Compound; Symmetry; Case; Functional; Remark; Result; measured
hexagonal SrAg₅; P6/mmm; -1.5% (11-20) biaxial strain; SCAN+rVV10; -; "DOS near EF (about ±0.2 eV) 0.393 states/eV per atom; ΔE vs. the undeformed cell 2.673 meV per atom; mean in-plane stress (negative in compression) -1.295 GPa"; -
AuAl; P21/m; at 300 K; r2SCAN; -; "phonon frequency at which cumulative κ_lat reaches 50% of the total 37 cm^-1; phonon frequency at which cumulative κ_lat reaches 90% of the total 82 cm^-1"; -
Rb2PaBr2Cl4; I4/mmm; -; r2SCAN+rVV10; -; "size of the spin moment per protactinium atom with spin-orbit interaction included 0.85 μB; net spin magnetisation including spin-orbit coupling 0.94 μB per formula unit"; -
CO2-III; Cmce; +1.2% uniaxial strain along [100]; HSE06+D3; -; "computed smallest valence-to-conduction band gap at the same k-point 8.739 eV; hole eff. mass (directional harmonic avg.) 3.088 m₀"; -
orthorhombic CrSn₂F₁₁; Iba2; -; r2SCAN+U; -; "size of the spin moment per chromium atom with spin-orbit interaction included 2.41 μB; net spin magnetisation including spin-orbit coupling 3.00 μB per formula unit"; -
tetragonal La₂Cu₃InAl₄; P-4m2; -; r2SCAN; -; "first-neighbor distance r(Cu–Al) 2.43 angstrom; first-neighbor distance r(In–Al) 2.69 angstrom; first-neighbor distance r(La–Al) 3.27 angstrom"; -
CsLiMnS2; I-4m2; -; HSE06; -; ΔHf -1.4 eV/atom; -
orthorhombic NaScP₂S₆; Fdd2; T/K = 300; r2SCAN; -; "median MFP of heat-carrying phonons 16 nm; median velocity of the phonons responsible for heat conduction 2.1 km/s; median relaxation time τ of the heat carriers 7.2 ps"; -
cubic Rb₂KHoF₆; Fm-3m; -; r2SCAN; -; B 35.8 GPa; -
stannite copper cadmium tin selenide; -; -3% [100] uniaxial strain; SevenNet-l3i5 (machine-learned potential); -; mean atomic volume 25 A^3/atom; unstrained Cu2CdSnSe4 (I-42m): volume 24.26 Å³/atom (diffraction)
orthorhombic Sc₃CuS; Cmcm; -; r2SCAN; -; "C44 37.0 GPa; C55 47.4 GPa; C66 66.2 GPa"; -
orthorhombic Ti₄GaN₂; Cmcm; -; r2SCAN; -; incompressibility 195 GPa; -
monoclinic Sr₃LaCr₂Mo₂O₁₂; Pm; -; r2SCAN+U; -; "n(La 5d) per atom summed over filled states 1.1; La 5d-band center vs. VBM (occupied states) -4.49 eV; n(La 4f) per atom summed over filled states 0.2; La 4f-band center vs. VBM (occupied states) -3.45 eV; n(Cr 3d) per atom summed over filled states 4.1; Cr 3d-band center vs. VBM (occupied states) -3.22 eV"; -
Ge4Sn2S4TeSe; Cm; -; LDA; doubtful: it includes the strain energy of another functional's geometry; ΔHf -0.3 eV/atom; -
tetragonal TiAgCuAl₉; P4mm; -; r2SCAN; -; "a 3.920 angstrom; cell parameter along the c axis 12.19 angstrom"; -
orthorhombic BaLaAg₂; Pmn2₁; -; r2SCAN; -; "plasma energy 2.43 eV; Fermi velocity vF (rms) 2.84 ×10⁵ m/s; ρ·λ 25.6 ×10⁻¹⁶ Ω m²; minimum plasma frequency 2.23 eV; maximum plasma frequency 2.57 eV; electrical resistivity times electron mean free path (ρ·λ) for transport along the best axis 23.6 ×10⁻¹⁶ Ω m²"; -